DFT results

Task: estimate the r2SCAN result for Ni3H4 (space group #221).
Answer: cell volume per atom 6.4 A^3/atom

Q: What does r2SCAN give for LuPt2Si (space group #62)?
A: The cell volume per atom is 16.8 A^3/atom.

In the lab, TiRu (Pm-3m) shows a volume of 14.42 Å³/atom (diffraction).
Task: estimate the LDA result for B2 TiRu (space group Pm-3m).
Answer: cell volume per atom 13.8 A^3/atom

Task: estimate the r2SCAN result for a configurationally random alloy of RhIn0.733Ga0.267 (space group #221).
Answer: cell volume per atom 15.7 A^3/atom

Measurements on CoO (Fm-3m) find a volume of 9.68 Å³/atom (diffraction).
Task: estimate the HSEsol result for cobalt(II) oxide (CoO) (space group #36) (remark: doubtful: it relaxed to a cell whose proportions differ from the given one's by over 8%).
Answer: cell volume per atom 11.5 A^3/atom

Task: estimate the SCAN+rVV10 result for phosphorus trifluoride (PF3) (space group #40) (pressure: 0.5 GPa) (remark: doubtful: the pseudopotential, basis or grid may have caused an error).
Answer: cell volume per atom 15.1 A^3/atom

Task: estimate the r2SCAN result for Tl2AgNpS4 (space group P2/m).
Answer: cell volume per atom 24.6 A^3/atom

Q: What does PBEsol give for Ni2Pd6Te (space group #139)?
A: The cell volume per atom is 14.8 A^3/atom.